DFT results

DFT-r2SCAN gives SrCa2O3 (P-3m1) (at 300 K) a frequency ω at which the normalized cumulative κL reaches 50% of 86 1/cm and a frequency ω at which the normalized cumulative κL reaches 90% of 237 1/cm.
r2SCAN with HSE06 band edges gives interstitial Zn in ZnAsF5 (C2/c) (in the growth regime where the defect forms most readily) (remark: further charges may be stable; From another starting structure this defect rearranged the whole cell, so a lower form exists, its energies are upper limits, and its levels may be wrong) a midgap formation energy of 1.93 eV.
DFT-r2SCAN gives WGa9 (Pbam) a volume of 18.0 Å³/atom.
DFT-r2SCAN gives Rb2Al2O(AsO4)2 (P-1) a theoretical VBM–CBM gap of 4.65 eV.
r2SCAN with the coupling to phonons gives Zr4N3H (R3m) a Sommerfeld constant γ from r2SCAN of 5.48 mJ/(mol K²).
r2SCAN+rVV10 with HSE06 band edges predicts that Bi-site Sn in strontium bismuth oxide (SrBi2O4) (C2/m) (4i site, fractional coordinates 0.42, 0, 0.73, growth regime where this defect forms most readily) has a midgap formation energy of 1.52 eV.
r2SCAN+rVV10 gives lanthanum bismuth telluride (La3Bi2Te) (Immm) a formation energy per atom of -1.51 eV atom⁻¹.
DFT-HSE06 predicts that thallium beryllium tin selenide (Tl2BeSnSe4) (I-4) has a theoretical smallest direct gap of 2.41 eV, a bandgap calculated with spin–orbit coupling (SOC) of 1.76 eV and a theoretical direct band gap with SOC of 2.24 eV.
DFT-r2SCAN predicts that intermetallic Pt2AuGa4 (C2/m) has a C44 of 45.9 GPa, a C55 of 47.4 GPa, a C66 of 6.5 GPa, a C15 of -4.9 GPa, a C25 of 5.6 GPa and a C35 of 0.2 GPa.
DFT-r2SCAN gives Sr3Zn2Sn4 (C2/m) a C46 of -5.2 GPa.
r2SCAN+SOC gives electrons in Cu2AgSbS4 (I-42m) (remark: The undoped crystal's own electrons and holes change the coefficient by 10 μV/K or more up to 10¹⁸ per cm³ at 300 K, up to 10¹⁹ at 600 K and up to 10²⁰ at 900 K, and the second set's often at heavier doping and lower temperature too. Those values hang on the gap, and on giving electrons and holes the same relaxation time. r2SCAN usually makes a gap too narrow. HSE06 gives these bands a gap of 0.72 eV) an absolute Seebeck coefficient S(T = 600 K) at doping level N = 1e+18 cm⁻³ of -48 μV/K, an absolute Seebeck coefficient S(T = 600 K) at doping level N = 1e+19 cm⁻³ of -98 μV/K, an absolute Seebeck coefficient S(T = 600 K) at doping level N = 1e+20 cm⁻³ of -130 μV/K and an absolute Seebeck coefficient S(T = 600 K) at doping level N = 1e+21 cm⁻³ of -71 μV/K.
r2SCAN with HSE06 band edges predicts that an interstitial H atom in ZnCdSi2P4 (I-4) (in the growth regime where the defect forms most readily) has a midgap formation energy of 1.54 eV.
DD-RSH-CAM predicts that interstitial Be in Be2PN3 (Cmc21) has a trap level Et − Ev (2+/0) of 4.79 eV, a trap depth Ec − Et (2+/0) of 2.53 eV, an acceptor ionization energy (0/-) of 6.33 eV and a trap depth Ec − Et (0/-) of 0.98 eV.
DFT-HSE06 predicts that barium strontium telluride (BaSrTe2) (R-3m) has a theoretical VBM–CBM gap of 2.32 eV.
r2SCAN+D3(BJ) gives zinc indium aluminum sulfide (Zn3InAlS6) (R3m) (remark: without LO-TO splitting) an ω_max(Γ) of 429 1/cm.
DFT-HSE06 predicts that MnSr2O3F (P4/nmm) has a theoretical smallest direct gap of 2.95 eV.
r2SCAN+rVV10 gives magnesium bromide (MgBr2) (R-3m) a distance to the convex hull of 0.0 meV per atom, a crystal binding energy relative to isolated atoms of 3.30 eV atom⁻¹ and a density of 3.84 g/cm^3. In experiments on MgBr2 (P-3m1), the cohesive energy is 3.222 eV per atom and the density is 3720 kg/m³ (298 K).
DFT-r2SCAN gives thallium strontium yttrium oxide (Tl3Sr2YO8) (P21/m) a B0 of 120 GPa.
DFT-r2SCAN predicts that La6AgGa5 (Immm) has a ⟨V_Bader⟩(La) of 24.9 Å3, a ⟨V_Bader⟩(Ag) of 28.5 Å3 and a ⟨V_Bader⟩(Ga) of 29.6 Å3.
r2SCAN+SOC gives VCu3SeS3 (R3m) (remark: The undoped crystal's own electrons and holes change the coefficient by 10 μV/K or more up to 10¹⁸ per cm³ at 900 K, and the second set's often at heavier doping and lower temperature too. Those values hang on the gap, and on giving electrons and holes the same relaxation time. r2SCAN usually makes a gap too narrow. HSE06 gives these bands a gap of 1.88 eV) an intrinsic Seebeck coefficient at 600 K of 589 μV/K and an intrinsic Seebeck coefficient at 900 K of 477 μV/K.
DFT-PBEsol gives the (10-11) face of alpha-Ti (19.8 Å thick layer) a theoretical VBM–CBM gap of 0.00 eV. In experiments on bulk Ti (P63/mmc), the band gap is 0 eV (a metal, no gap).
DFT-r2SCAN gives silver magnesium selenide (AgMgSe2) (P4/mmm) a ratio of absorption cross-section to particle volume for a small sphere suspended in water at wavelengths of 400 to 700 nm of 24 μm²/μm³ and a ratio of absorption cross-section to particle volume for a small sphere suspended in water at wavelengths of 700 to 1350 nm of 23 μm²/μm³.
DFT-PBEsol predicts that Ge-site Al (4-fold site) in cerium iridium germanide (CeIrGe3) (I4mm) (1/15 substitution) has a maximum local spin moment of 0.450 μB, an average DOS within approximately ±0.4 eV of the Fermi level of 1.959 states/eV per atom and a spin polarization near the Fermi level of 44.76 %.
DFT-HSE06 predicts that rubidium cerium plutonium sulfide (Rb2CePu2S6) (C2/m) has a theoretical smallest direct gap of 1.14 eV.
DFT-r2SCAN predicts that ZnNb6Te8 (P-3) has an ωp of 1.72 eV, a Fermi velocity vF (rms) of 2.46 ×10⁵ m/s, a product of electrical resistivity ρ and carrier mean free path λ of 45.0 ×10⁻¹⁶ Ω m², a smallest principal plasma frequency of 0.85 eV, a plasma frequency along the direction where it is highest of 2.73 eV and a resistivity scaling figure of merit ρλ for the best axis of 18.1 ×10⁻¹⁶ Ω m².
DFT-r2SCAN gives intermetallic La5Pd (Cmmm) a C44 of 19.4 GPa, a C55 of 11.5 GPa and a C66 of 12.6 GPa.
DFT-HSE06 predicts that an interstitial Ru atom in aluminum nitride (AlN) has an E_ZPL (hole capture, initial charge +1) of 3.44 eV, an average phonon energy ⟨ħω⟩ for hole trapping at a defect of charge +1 of 77 meV and a full width at half maximum of the emission band at room temperature for hole capture at charge +1 of 0.72 eV.
HSE06+SOC gives mercury zinc sulfide (HgZnS2) (P-4m2) an equilibrium electron-hole pair density of the undoped crystal at 900 K of 2.1e+15 per cm³.
r2SCAN+rVV10 predicts that Sb(0001) on MgF2(110) (rutile structure) has an interface spacing of 2.53 Å.
r2SCAN with the gap of G0W0@r2SCAN, with independent particles gives antifluorite SnMg2 (Fm-3m) (gap: G0W0, wavelength: 365, period: 100, width: 30, height: 150) an index of refraction of the film at 365 nm of 2.63 and a film k at 365 nm of 4.54.
DFT-r2SCAN gives intermetallic Sr2CaPd2 (Immm) a CIE 1976 lightness of 75, a CIELAB red-green coordinate a* of 2, a CIE 1976 b* coordinate of 12 and a C* of 12.
DFT-r2SCAN gives dysprosium platinum germanide (DyPt2Ge2) (P4/nmm) (remark: has imaginary modes; without LO-TO splitting) an ω_max(Γ) of 262 1/cm.